DFT results

When tetragonal Mn2 Si2 Tb1 in I4/mmm is calculated with r2SCAN, the coefficient of thermal expansion (CTE) in the a direction at 300 K is 13.4 ppm/K, the α_b (300 K) is 13.4 ppm/K and the c-axis CTE at 300 K is 8.8 ppm/K.
When Pd2Si in P-62m is calculated with r2SCAN, the coefficient of thermal expansion (CTE) in the a direction at 300 K is 18.3 ppm/K, the α_b (300 K) is 18.3 ppm/K and the c-axis CTE at 300 K is 3.5 ppm/K. When it is measured, the linear thermal expansion coefficient is 19.4 10⁻⁶/K (in the basal plane, 295 to 1073 K, in situ powder XRD) and the linear thermal expansion coefficient is 1.6 10⁻⁶/K (along c, 295 to 1073 K, in situ powder XRD).
When 4H-zinc monosulfide in P6_3mc is calculated with r2SCAN, the coefficient of thermal expansion (CTE) in the a direction at 300 K is 7.4 ppm/K, the α_b (300 K) is 7.4 ppm/K and the c-axis CTE at 300 K is 6.9 ppm/K. Experiment gives ZnS (hexagonal, P63mc) a linear thermal expansion coefficient of 6.5 10⁻⁶/K (in the basal plane) and a linear thermal expansion coefficient of 4.6 10⁻⁶/K (along c).
When rhombohedral ordered Ga0.5Al1.5O3 in R-3 is calculated with r2SCAN, the coefficient of thermal expansion (CTE) in the a direction at 300 K is 5.6 ppm/K, the α_b (300 K) is 5.6 ppm/K and the c-axis CTE at 300 K is 6.6 ppm/K.